First-principles data

| Crystal | Space group | Case | measured | Theory | Remark | Result |
|---|---|---|---|---|---|---|
| RbNaO | P4/nmm | - | - | r2SCAN | - | electron Fröhlich coupling constant α 2.69; Fröhlich polaron binding energy for electrons 106.7 meV; Fröhlich hole–LO-phonon coupling constant α 8.04; average energy of the polar LO modes 38 meV; high-frequency dielectric constant ε∞ used in the polaron model 3.11; total (electronic + ionic) dielectric constant used for polaron modeling 11.9 |
| Ba3Ni2Tc2O12 | P-4m2 | - | - | r2SCAN+U | - | net spin moment 0.00 μB/atom |
| ZrCl4 | Cmmm | - | - | r2SCAN, of the electrons alone | - | refractive index anisotropy (Δn) 0.237; refractive index (RI) 1.822 |
| calomel (dimercury dichloride) | - | - | density = 7.15 g/cm³ (298 K), cohesive energy = 631.21 kJ/mol for Hg2Cl2, or 1.6355 eV per atom (298 K) | r2SCAN+rVV10 | - | D_calc 7.32 g/cc; formation energy with respect to competing phases -86 meV atom⁻¹; cohesion energy 1.77 eV per atom |
| FeCoAl | Cmmm | - | - | r2SCAN | - | D_calc 6.66 g/cc; formation energy with respect to competing phases 74 meV atom⁻¹; cohesion energy 4.63 eV per atom; electronic density of states at the Fermi level N(EF) 0.47 per eV per atom |
| Ra₂AgO₃ | C2/m | - | - | r2SCAN | - | D_calc 8.53 g/cc; formation energy with respect to competing phases -57 meV atom⁻¹; cohesion energy 4.29 eV per atom |
| NbAs2 | C2/m | - | a = 9.356, b = 3.383, c = 7.797 Å (powder X-ray diffraction, on the paper's own axes), density = 7.41 g/cm³ (monoclinic) | PBEsol | - | unit-cell parameter a 9.337 Å; lattice parameter b 3.362 Å; unit-cell edge length c 7.773 Å; D_calc 7.584 g/cc; mean nearest-neighbor separation 2.598 Å; conventional unit-cell parameter β 119.4 degrees |
| Li₃AgAl₄Te₈ | P4̄ | - | - | r2SCAN | - | net spin moment 0.00 μB/atom |
| ZnO | F-43m | at 3 GPa | ZnO (hexagonal, P63mc) at ambient pressure: bulk modulus = 143 GPa (293 K, polycrystal average from single-crystal data) | PBEsol | - | bulk modulus K 160 GPa |
| ScOI (scandium oxyiodide) | C2/m | - | - | r2SCAN+D4 | - | formation energy per atom -2.84 eV per atom |
| Na2Mg5Cu4 | I4/mmm | - | - | r2SCAN | - | calculated energy band gap 0.00 eV |
| TaNbMo | I4mm | - | - | SevenNet-0 (machine-learned potential) | - | formation energy per atom -0.21 eV per atom |
| MnPoBr6 | R3 | double counting: following, kelvin: 600 | - | PBEsol+DMFT at 600 K, paramagnetic | - | calculated paramagnetic-phase band gap from dynamical mean-field theory 2.7 eV; largest dynamically screened local magnetic moment along a single axis in the paramagnetic phase (DMFT) 4.8 Bohr magnetons; largest DMFT instantaneous local moment m_inst along the spin quantisation axis 4.86 Bohr magnetons |
| ZrGeO4 | P2/c | - | - | r2SCAN | - | calculated energy band gap 4.31 eV |
| PbZrTe | P4/nmm | - | - | rev-vdW-DF2 | - | net spin moment 0.00 μB/atom |
| double perovskite Ca₂MnReO₆ | - | - | ordered moment = 4.35 μB (for Mn, at 2 K, by neutron diffraction, on a powder) | r2SCAN | - | site magnetic moment (max.) 3.86 Bohr magnetons; Js 0.00 T; lowest energy among non-FM spin configurations, referenced to FM -23 meV per magnetic atom |
| CsAu | Pm-3m | +1% biaxial strain in the (001) plane | unstrained CsAu (CsCl type, Pm-3m): Debye temperature = 72 K (from Moessbauer data, at 1 bar, Au-197 Moessbauer) | PBEsol | - | polycrystalline longitudinal sound velocity 1.832 km/s; shear sound speed (polycrystalline) 1.032 km/s; θD^el 103.5 K |
| Cs₃Ag₃Bi₂ | Cmcm | - | - | r2SCAN+rVV10 | - | volume per atom 38.5 Å^3/atom |
| YScSi₂O₇ | C2 | [010]–[100] shear strain: +5.4% | - | PBEsol | - | mean nearest-neighbor separation 1.731 Å; shortest Sc nearest-neighbour distance 2.065 Å; distance from Sc to its farthest first-shell neighbor 2.157 Å |
| Nb₄ReRu₃ | Im3̄m | - | - | PBE | - | D_calc 11.12 g/cc; formation energy with respect to competing phases 10 meV atom⁻¹; cohesion energy 7.21 eV per atom; electronic density of states at the Fermi level N(EF) 1.15 per eV per atom |
| Cu₂CoMnS₄ | I4̄2m | - | - | r2SCAN | - | formation energy per atom -0.54 eV per atom |
| NaCl-type potassium bromide | - | pressure: 1.5 GPa | KBr (Fm-3m) at ambient pressure: volume = 35.69 Å³/atom (diffraction) | PET-OMAD-S (machine-learned potential) | - | volume per atom 32.4 Å^3/atom |
| Cs4Pu3O12 | C2/m | - | - | r2SCAN | - | site magnetic moment (max.) 1.72 Bohr magnetons; Js 0.00 T |
| Sb₂STe₂ | R3m | 2D sheet, 2L | - | SevenNet-l3i5+D3(BJ) (machine-learned potential) | - | cleaving energy 0.47 J/m2 |
| NbS₂ICl | P1̄ | - | - | r2SCAN+rVV10 | - | ε(0) 6.6 |
| perovskite KMgF3 | Pm-3m | - | Poisson's ratio = 0.233 (cubic perovskite, 293 K, Hill average of single-crystal elastic constants, ultrasonic pulse), longitudinal speed of sound = 6.669 km/s (perovskite, single crystal, 293 K, Hill average of single-crystal constants, ultrasonic pulse), transverse speed of sound = 3.934 km/s (cubic perovskite, 293 K, Hill average of single-crystal elastic constants, ultrasonic pulse), Debye temperature = 570 K (120 K, from elastic constants, VRH average of Reshchikova's) | LDA | - | Poisson's ratio (Voigt–Reuss–Hill average) 0.244; polycrystalline longitudinal sound velocity 6.947 km/s; shear sound speed (polycrystalline) 4.043 km/s; θD^el 584.5 K |
| CsScBrCl2 | Cmcm | - | - | r2SCAN+rVV10 | - | optical transmission window width above the lowest-energy plasmon 3.84 eV; spectral width of the hyperbolic region 1.39 eV; CIELAB chroma C*ab 7; L* value 30; a* (CIE 1976 L*a*b*) 7; color coordinate b* -1 |
| LiHg₂S₂I | Cmc2₁ | - | - | r2SCAN, averaged at 300 K | - | average effective mass of holes 0.577 m_e |
| Rh₅B | Cmcm | - | - | r2SCAN | - | site magnetic moment (max.) 0.11 Bohr magnetons; Js 0.07 T; abs(P(EF)) 6 %; lowest energy among non-FM spin configurations, referenced to FM 0.0 meV per magnetic atom |
| Ni₃Hf₂S₂ | R3̄m | - | - | PET-OMat-S (machine-learned potential) | - | Voigt–Reuss–Hill shear modulus 51.28 GPa; VRH-averaged elastic modulus E 136.6 GPa; elastic constant C11 189.3 GPa; elastic constant C12 89.68 GPa; elastic constant C13 104.1 GPa; elastic constant C33 267.1 GPa |
| YRhTe | F4̄3m | compare: unasked | - | BEEF-vdW | - | E_f (BEEF-vdW) -1.082 eV per atom; BEEF-vdW ensemble standard deviation of the formation energy 0.164 eV per atom |
| Cu3PS4 | Pmn21 | +6.75% shear strain between [100] and [001] | - | PBEsol | doubtful | ε(0) 11.6 |